Simulation summary

We ran PBE on AlB2-type ZrB₂ [P6/mmm] (-2.4% (112̄0) biaxial strain, out-of-plane dimension fixed) and found that its density of electronic states g(E) within roughly 0.2 eV on either side of the Fermi level is 0.100 states/eV per atom, its strain energy is 25.34 meV/atom and its half-trace of the in-plane stress tensor (compression negative) is -16.78 GPa. When Si: the Si(001) surface with 1 B, 2 Cl and 2 H added, structure 5aa775 is calculated with PBEsol, the energy referenced to the starting point is -0.06 eV. When germanium containing 10^19.8 gallium atoms per cm³ and grown at 900 °C is calculated with r2SCAN, the log10 of the p-type carrier density in 1/cm³ is 19.80, the decimal logarithm of the solubility in atoms per cubic centimetre is 20.94 and the dopant supersaturation is -0.798 eV. We ran r2SCAN+rVV10 on orthorhombic Li1 N1 Se1 Zr1 [Pmmn] and found that its static dielectric constant ε_0 is 23. When tetragonal Ca6 Ge1 Sr1 [P4/mmm] is calculated with SevenNet-0 (machine-learned potential), the lowest zone-centre optic mode frequency (negative when imaginary) is 13.49 cm⁻¹. When Nb [Im-3m] (-3% uniaxial strain along [110]) is calculated with r2SCAN, the cell volume per atom is 18 A^3/atom. In experiments on unstrained Nb (Im-3m), the volume is 17.98 Å³/atom (diffraction). When alpha-MoSi₂(001) surface (d_slab = 15.7 Å) is calculated with LDA (VWN) (remark: doubtful: it includes the strain energy of another functional's geometry), the surface energy γ is 2.6 J/m². We ran HSE (25% exact exchange, 33% in cubic BN) on cubic-phase BN containing 10^18.8 Be atoms/cm³ after growth at 1700 °C with anion share 1 and found that its acceptor ionisation energy is 0.251 eV. We ran Boltzmann equation in r2SCAN on tetragonal F4 La1 Li1 [I4₁/a] and found that its relative coherence contribution to the lattice thermal conductivity at 300 K (BTE, r2SCAN) is 11 %, its average lattice thermal conductivity at 300 K (r2SCAN) is 3.21 W/mK, its ratio of maximum to minimum directional lattice thermal conductivity at 300 K from the Boltzmann transport equation with the r2SCAN functional is 1.32 and its smallest principal value of the lattice thermal conductivity tensor at 300 K from the Boltzmann transport equation with r²SCAN is 2.90 W/mK. When cubic Co1 Rh2 Zn1 [Fm3̄m] is calculated with r2SCAN, the ρ_calc is 10.40 g/cm3, the energy relative to competing phases is 8 meV/atom, the cohesive energy per atom is 4.48 eV atom⁻¹ and the total DOS at the Fermi energy is 0.80 per eV per atom. We ran r2SCAN+rVV10 on monoclinic Br1 I1 Zr1 [P2₁/m] and found that its ρ_calc is 5.67 g/cm3 and its cohesive energy per atom is 4.22 eV atom⁻¹. We ran r2SCAN on rhombohedral Cu3 Sr2 [R3̄m] and found that its ρ_calc is 3.92 g/cm3, its energy relative to competing phases is 119 meV/atom, its cohesive energy per atom is 3.01 eV atom⁻¹ and its total DOS at the Fermi energy is 0.51 per eV per atom. When tetragonal Ru2 Ta1 Ti1 [P4/mmm] is calculated with PW91 (remark: doubtful: it includes the strain energy of another functional's geometry), the ΔE_f is -0.5 eV atom⁻¹. When tetragonal Al2 N4 Sc1 Y1 [P4mm] is calculated with r2SCAN, the cell volume per atom is 11 A^3/atom. We ran Boltzmann equation in r2SCAN on tetragonal Cu2 S4 Ti1 Tl2 [P4₂/mcm] (temperature: 300) and found that its r2SCAN BTE lattice thermal conductivity at 300 K, averaged over x, y and z is 0.76 W/mK. When monoclinic Cl3 Ga5 Te6 [Pm] is calculated with HSE06, the computed minimum direct energy gap is 1.36 eV. We ran PET-OMAD-S (machine-learned potential) on tetragonal Ga1 In2 Sb3 [I4̄m2] and found that its cell volume per atom is 33 A^3/atom. We ran PBEsol on rhombohedral Mo3 Nb2 [R3̄m] and found that its room-temperature resistivity is 5 μΩ cm. When the (001) surface of rock-salt NbC [Fm-3m] (8.9 Å film) is calculated with PBEsol, the surface energy γ is 1.7 J/m². Experiment gives NbC (Fm-3m) a mean surface energy of 2.35 J/m². When rhombohedral Se2 Tl1 Y1 [R3̄m] is calculated with HSE06, the computed E_g is 1.8 eV. When rhombohedral Cu3 In1 Pd2 Zn4 [R3m] is calculated with r2SCAN, the ρ_calc is 9.25 g/cm3, the cohesive energy per atom is 3.06 eV atom⁻¹ and the total DOS at the Fermi energy is 0.27 per eV per atom. We ran r2SCAN on Dy2ZrS5 [Pnma] and found that its cell volume per atom is 20 A^3/atom. We ran r2SCAN+rVV10 on tetragonal As2 Li1 Mn2 Rb1 [P4/nmm] and found that its ΔE_f is -0.7 eV atom⁻¹. When Zn2SeTe [P-6m2] is calculated with WC, the cell volume per atom is 21 A^3/atom. When cubic Cl6 Cs2 In1 K1 [Fm3̄m] is calculated with r2SCAN+rVV10, the ρ_calc is 3.28 g/cm3, the energy relative to competing phases is -1 meV/atom and the cohesive energy per atom is 3.36 eV atom⁻¹. When orthorhombic Ca1 Ni1 O3 [Pnma] is calculated with r2SCAN+U, the ρ_calc is 4.73 g/cm3, the energy relative to competing phases is 99 meV/atom and the total DOS at the Fermi energy is 0.26 per eV per atom. We ran r2SCAN on tetragonal BaNi₂P₄ and found that its root-mean-square Fermi speed ⟨v_F²⟩^(1/2) is 4.90 10⁵ m/s. When orthorhombic Au1 K1 Li2 O2 [Pnnm] is calculated with r2SCAN, the ΔE_f is -1.4 eV atom⁻¹. When monoclinic Bi2 Cs3 Cu1 [C2/m] is calculated with r2SCAN, the cell volume per atom is 47 A^3/atom. We ran r2SCAN on chalcopyrite BeSnAs₂ and found that its total magnetic moment per atom is 0.0 μB/atom. When tetragonal Cl1 I1 Rb1 [I4/mmm] (gap: HSE06, wavelength: 589, thickness: 500) is calculated with r2SCAN+rVV10 with independent particles and HSE06's gap, where absorption reaches 1 per μm (remark: by direct transitions alone, 0.67 eV above the indirect gap), the optical absorption edge taken at α = 1 μm⁻¹ is 3.50 eV. When Cs2TiN2 [Ibam] is calculated with PBE, the ρ_calc is 4.30 g/cm3, the energy relative to competing phases is 131 meV/atom and the cohesive energy per atom is 4.04 eV atom⁻¹.